First-principles data

alpha-LiAlO2 | r2SCAN | E_f: -2.97 eV/atom [experiment: LiAlO2 (P41212): formation enthalpy = -1190 kJ/mol (298 K, Kubaschewski's thermochemical tables)]